Simulation summary

compound, space group, case, measured, theory, calculated energy band gap [eV]
CsNaH2O2, Pm, -, -, PBE+D3(BJ), 2.6
titanite-type CaGe2O5, C2/c, -, -, HSE06 hybrid DFT, 4.7
mercury(II) bromide iodide, Pca21, -, "HgIBr (alloy, Cmc21): band gap = 2.7 eV (approximate absorption edge from UV-vis diffuse reflectance)", HSE06 hybrid DFT, 3.0
silver gold fluoride (AgAuF6), Ia-3, -, -, HSE06 hybrid DFT, 1.9
O3-NaScO2, R-3m, -, -, HSE06 hybrid DFT, 5.8
AlPN2, C2/m, "two-dimensional (2D) nanosheet, number of layers: 1", -, PBE0@PBE, 3.5
cinnabar-type mercury selenide, P3121, ε_biax = +1.5% in the (10-10) plane, unstrained HgSe (F-43m): band gap = 0.0 eV (zero-gap material), DFT-LDA, 0.5
cubic BaF2, Fm-3m, at 8 GPa, BaF2 (Fm-3m) at ambient pressure: band gap = 10.59 eV, GW (G₀W₀@PBEsol), 10.1